| compound | space group | theory | remark | bulk modulus K [GPa] | experimental value |
|---|---|---|---|---|---|
| 3R delafossite CuYO₂ | - | GGA-PBEsol | doubtful: it relaxed to a cell whose proportions differ from the given one's by over 8% | 129 | - |
| tetragonal La₂BaSe₄ | I4̄2d | r2SCAN+rVV10 | - | 58 | - |
| monoclinic Al₅Cu | P2/m | GGA-PBEsol | - | 92 | - |
| CaNi2As2 | I4/mmm | PET-OMAD-S (machine-learned potential) | - | 93 | - |
| cubic Ir₆NbTa | Fm3̄m | GGA-PBEsol | - | 354 | - |
| TaWCB | P-6m2 | PET-OMAD-S (machine-learned potential) | - | 242 | - |
| full-Heusler HfNi2Sn | Fm-3m | GGA-PBEsol | - | 172 | - |
| Ba2PdO3 | Immm | r2SCAN+rVV10 | - | 101 | - |
| tetragonal VTiC₂ | P4/mmm | r2SCAN meta-GGA | - | 290 | - |
| tetragonal Nb₄Ti₈Mg₆N₁₇ | I4₁/a | r2SCAN meta-GGA | - | 232 | - |
| tetragonal MoTiN | I4₁md | MACE-MPA-0 (machine-learned potential) | - | 235 | - |
| rock-salt ScN | Fm3̄m | PET-OMat-S (machine-learned potential) | - | 196 | bulk modulus 221 GPa (powder, synchrotron XRD in a diamond anvil cell to 53.9 GPa) |
| anatase (TiO₂) | - | GGA-PBEsol | - | 190 | bulk modulus 179 GPa (anatase, isothermal, high-pressure compression) |
| orthorhombic PbAu₂P₂ | Cmcm | r2SCAN meta-GGA | - | 92 | - |
| cubic Re₃FeTi₄ | Im3̄m | PET-OMAD-S (machine-learned potential) | - | 212 | - |
| hexagonal Hg₂La | P6/mmm | GGA-PBEsol | - | 62 | - |